Calculated properties

| Compound | Symmetry | System | measured | Theory | Result |
|---|---|---|---|---|---|
| AgSbTe2 | R-3m | - | AgSbTe2 (Fm-3m): standard entropy 204.6 J/(mol K) (298 K, EMF); AgSbTe2 (alloy, Fm-3m): Grüneisen parameter 2.05 (300 K, thermodynamic); AgSbTe2 (disordered rock salt, Fm-3m): heat capacity 105 J/(mol K) (ceramic, 295 K, differential scanning calorimetry) | PET-OMAD-S (machine-learned potential) | lowest optical phonon frequency at Γ (imaginary shown as negative) 76.31 cm^-1; orientation-averaged linear thermal expansion coefficient α_L(300 K) 26.99 10⁻⁶/K; Gruneisen gamma at 300 K 2.866; heat capacity at constant pressure (300 K) 105.16 J/(mol K); entropy at 298.15 K 197.80 J/(mol K) |
| rock-salt YS | Fm-3m | - | - | PET-OMAD-S (machine-learned potential) | orientation-averaged linear thermal expansion coefficient α_L(300 K) 11.41 10⁻⁶/K; Gruneisen gamma at 300 K 1.768; heat capacity at constant pressure (300 K) 46.42 J/(mol K); entropy at 298.15 K 59.54 J/(mol K) |
| AlInSb2 | P-4m2 | - | - | PET-OMAD-S (machine-learned potential) | orientation-averaged linear thermal expansion coefficient α_L(300 K) 1.252 10⁻⁶/K; Gruneisen gamma at 300 K 0.141; heat capacity at constant pressure (300 K) 94.16 J/(mol K); entropy at 298.15 K 154.72 J/(mol K) |
| CsF7Rb2Si | P4/mbm, tetragonal | element: Rb | - | a learned potential, harmonic, at constant volume, on a structure that the potential relaxed and DFT didn't | harmonic vibrational heat capacity at T = 298 K using a machine-learning force field (MLFF) 226 J/(mol K) |
| AcBi2ClO4 | P4/mmm, tetragonal | - | - | r²SCAN+rVV10, harmonic | r2SCAN first phonon gap ω_top/ω_bottom (no gap = 1) 1; ZPVE (r²SCAN) 43.9 meV atom⁻¹; DFT (r2SCAN) vibrational entropy at T = 298 K 236.0 J/(mol K); constant-volume heat capacity at 298 K (r2SCAN, harmonic approximation) 174.4 J/(mol K) |
| ordered Hf0.5Zr0.5C | P4/mmm, tetragonal | - | - | DFT-PBEsol | orientation-averaged linear thermal expansion coefficient α_L(300 K) 5.410 10⁻⁶/K; Gruneisen gamma at 300 K 1.595; heat capacity at constant pressure (300 K) 37.86 J/(mol K); entropy at 298.15 K 35.74 J/(mol K) |
| rock-salt SrO | Fm-3m | - | linear thermal expansion coefficient 13.7 10⁻⁶/K (295 K, compiled room-temperature measurements), Grüneisen parameter 1.743 (rock salt, 298 K, thermodynamic, from expansion, bulk modulus and heat capacity), heat capacity 45 J/(mol K) (298 K), standard entropy 54.4 J/(mol K) (298.15 K, evaluated compilation) | DFT-PBE | orientation-averaged linear thermal expansion coefficient α_L(300 K) 14.30 10⁻⁶/K; Gruneisen gamma at 300 K 1.700; heat capacity at constant pressure (300 K) 46.24 J/(mol K); entropy at 298.15 K 56.74 J/(mol K) |
| w-AlN | - | pressure: 10 GPa | AlN (P63mc) at ambient pressure: standard entropy 20.17 J/(mol K) (298.15 K) | PET-OMAD-S (machine-learned potential) | entropy at 298.15 K 20.20 J/(mol K) |
| NOSc2 | R-3m, rhombohedral | element: Sc | - | PBEsol, harmonic, at constant volume | constant-volume heat capacity at 298 K (PBEsol, harmonic approximation) 77.2 J/(mol K) |
| AgAlO2 | P63/mmc, hexagonal | - | - | DFT-PBEsol | lowest optical phonon frequency at Γ (imaginary shown as negative) 48.60 cm^-1; orientation-averaged linear thermal expansion coefficient α_L(300 K) 7.205 10⁻⁶/K; α_⊥c(300 K) 9.010 10⁻⁶/K; linear expansion coefficient α_∥c at 300 K 3.595 10⁻⁶/K; Gruneisen gamma at 300 K 1.303; heat capacity at constant pressure (300 K) 74.20 J/(mol K) |
| O5Y2Zr | P21/c, monoclinic | - | - | a learned potential, harmonic, on a structure that the potential relaxed and DFT didn't | edge ratio ν_high/ν_low of the lowest-lying vibrational band gap predicted by an ML potential (1 for a gapless spectrum) 1.02; zero-point energy from a machine-learned potential 63.0 meV atom⁻¹; vibrational contribution to the entropy at T = 298 K (ML potential) 158.4 J/(mol K) |
| Li2IrGa | F-43m | - | - | PET-OMAD-S (machine-learned potential) | lowest optical phonon frequency at Γ (imaginary shown as negative) 172.6 cm^-1; orientation-averaged linear thermal expansion coefficient α_L(300 K) 12.91 10⁻⁶/K; Gruneisen gamma at 300 K 1.422; heat capacity at constant pressure (300 K) 87.64 J/(mol K); entropy at 298.15 K 107.84 J/(mol K) |